First-principles data

- Ba₃SrSb₂ [Immm]: r²SCAN+rVV10 K_0 28 GPa
- Nb₂Ga₃ [P-1]: PET-MAD-S 1.6 (machine-learned potential) K_0 128 GPa
- KTm₂Cu₃Se₅ [Cmcm]: r2SCAN meta-GGA K_0 52 GPa
- Mg₅Rh₄In [P4/mmm]: r2SCAN meta-GGA K_0 93 GPa
- Hf₃NiAl₂C [Fd-3m]: r2SCAN meta-GGA K_0 166 GPa
- Ni2PdF6 [P-31m]: r²SCAN+U K_0 105 GPa
- La8Au2C [C2/m]: r2SCAN meta-GGA K_0 27 GPa
- ScSbO₄ [Cmmm]: r2SCAN meta-GGA K_0 193 GPa
- Sr4Ir2In3 [C2/m]: r2SCAN meta-GGA K_0 39 GPa
- Nb2VB4 [Immm]: r2SCAN meta-GGA K_0 278 GPa
- HgBeTe₂ [Pmc2₁]: r²SCAN+rVV10 K_0 51 GPa
- orthorhombic perovskite CuSeO₃: r2SCAN meta-GGA K_0 56 GPa
- CaCuAgIn [F-43m]: r2SCAN meta-GGA K_0 65 GPa
- MgZn3O4 [Cm]: r2SCAN meta-GGA K_0 144 GPa
- Ba₃Ag₂Al₉ [Immm]: r2SCAN meta-GGA K_0 51 GPa
- RbLiSe [P4/nmm]: r²SCAN+rVV10 K_0 26 GPa
- Ti5Co6Pd [Cmmm]: r2SCAN meta-GGA K_0 168 GPa
- Sc2Ni2Zn3 [C2/m]: r2SCAN meta-GGA K_0 111 GPa
- CaB₆ [Pm-3m]: HSE06+D3 K_0 162 GPa; vs experimental value: bulk modulus = 170 GPa (powder, synchrotron XRD in a diamond anvil cell at room temperature)
- Ta3W2Rh [P4/mmm]: r2SCAN meta-GGA K_0 256 GPa
- CrAu₅As [P4/mmm]: PET-OMat-S (machine-learned potential) (remark: not the ground state) K_0 105 GPa
- Sc₂PtSi [Amm2]: r2SCAN meta-GGA K_0 115 GPa
- CaY₄Se₅ [I4/m]: r2SCAN meta-GGA K_0 78 GPa
- MgV2O3 [P-3m1]: r²SCAN+U K_0 177 GPa